* Tutton salt Tl2Ni(SO4)2·6H2O: r2SCAN+U (remark: without LO-TO splitting) ω_max(Γ) 3493 cm-1
* HfGeSe [P4/nmm]: r²SCAN resistivity temperature coefficient α at 300 K 0.37 % per K, electrical resistivity at 77 K 2.8 μΩ-cm, 8 nm wire resistivity at 300 K along the best of three axes 64 μΩ-cm, 300 K current-weighted mean free path of conduction electrons 24 nm, Drude relaxation time at 300 K 34 fs, κel at 300 K from the Wiedemann–Franz relation 36 W/mK
* cubic zinc telluride: SCAN calculated Eg^dir 1.59 eV; vs experimental value: band gap = 2.25 eV (sphalerite, at Γ)
* VNi4Pd3 [I4/mmm]: r²SCAN average V spin magnetic moment within the atomic sphere 0.65 μ_B
* HfZrNbN3 [P-6m2]: PBEsol bulk modulus 291 GPa
* SrO2 (strontium peroxide) [Immm]: r²SCAN (remark: elastically unstable) elastic constant C44 34.9 GPa, elastic constant C55 52.7 GPa, elastic constant C66 -11.1 GPa
* TaPt6Ag [P4/mmm]: r²SCAN reflectance (λ = 450 nm) 66 %, reflectance (λ = 550 nm) 67 %, reflectance (λ = 633 nm) 62 %, reflectance (λ = 650 nm) 61 %
* PuBr3-type neodymium bromide: r2SCAN+rVV10 phonon free energy Fph(50 K) 20 meV per atom, phonon free energy Fph(100 K) 13 meV per atom, phonon free energy Fph(200 K) -14 meV per atom, phonon free energy Fph(298 K) -53 meV per atom, phonon free energy Fph(600 K) -216 meV per atom, phonon free energy Fph(1000 K) -493 meV per atom
* Ag2HgSiS4 [I-42m], (110) surface, ending in half a plane of Ag over S, from the bulk band edges: HSE06 conduction band minimum below the vacuum level 5.27 eV
* Mo6PCl17 [Imm2]: r2SCAN+U+rVV10 mean Bader basin volume V_Bader of Mo 13.4 Å^3, mean Bader basin volume V_Bader of P 22.2 Å^3, mean Bader basin volume V_Bader of Cl 28.2 Å^3
* SrCuBi [P63/mmc]: r2SCAN+rVV10 G-modulus 33.8 GPa, tensile modulus 82.4 GPa, Poisson ratio 0.22, D_calc 7.34 g/cm3, bulk modulus −V(∂P/∂V) 46.1 GPa, elastic anisotropy (universal index) 0.34
* Ca2ZnMoO6 [P21/c], n-type carriers: r2SCAN+SOC thermoelectric power at 600 K and a carrier density of 1e+18 cm⁻³ -785 uV/K, thermoelectric power at 600 K and a carrier density of 1e+19 cm⁻³ -587 uV/K, thermoelectric power at 600 K and a carrier density of 1e+20 cm⁻³ -390 uV/K, thermoelectric power at 600 K and a carrier density of 1e+21 cm⁻³ -202 uV/K
* Sc3Zn3Ga2 [Cmcm]: r²SCAN maximum ρλ over the transport axes 28.3 ×10⁻¹⁶ Ω m²
* CaAgBi [P63mc], calcium vacancy defect (v(Ca)): HSE06 (0/-) CTL above the VBM 0.00 eV, (0/-) CTL below the CBM 0.13 eV, (-/2-) CTL above the VBM 0.02 eV, (-/2-) CTL below the CBM 0.11 eV
* tetragonal diiron boride: vdW-DF3-opt2 spin moment per Fe atom 1.77 μ_B; vs experimental value: ordered moment = 1.9 μB (tetragonal CuAl2-type, for Fe)
* Nb(110) on Hf2Ge(211): r2SCAN+rVV10 work of separation 4.09 J/m², minimum interfacial distance 2.65 Å, ΔΦ (film relative to the substrate) 0.48 eV